Calculated properties

compound	space group	theory	bulk modulus [GPa]	observed
silver cobalt palladium oxide (AgCoPdO4)	#74	r2SCAN+U	176	-
barium iron sulfide (Ba7Fe6S14)	#15	r2SCAN+rVV10	44	-
La3AlSe2	Immm	r2SCAN+rVV10	62	-
intermetallic La7Ni3	#186	r2SCAN meta-GGA	42	-
Ru5Al2In	Cmmm	PET-OMat-S (machine-learned potential)	203	-
CaLaPd6Au4	Immm	r2SCAN meta-GGA	127	-
α-AlO(OH)	-	optB86b-vdW	154	bulk modulus 145.3 GPa (ultrasonics by Haussühl)
intermetallic Ca2Mg3Pt2Ga	#8	r2SCAN meta-GGA	55	-
BaTaNO2	#123	DFT-LDA	216	-
Y2CoNi3Ge4	P-4m2	r2SCAN meta-GGA	131	-
intermetallic SrPt2Ga	#166	r2SCAN meta-GGA	121	-
intermetallic ScMgPtGa	#216	r2SCAN meta-GGA	106	-
bismuth oxide (Bi4O7)	#2	r2SCAN+rVV10	91	bulk modulus 101 GPa (synchrotron powder XRD in a diamond anvil cell)
intermetallic LaFe4Sn6	#121	r2SCAN meta-GGA	76	-
RbNbS2	P63/mmc	r2SCAN+rVV10	79	-
europium osmium hydride (Eu2OsH6)	#225	r2SCAN meta-GGA	58	-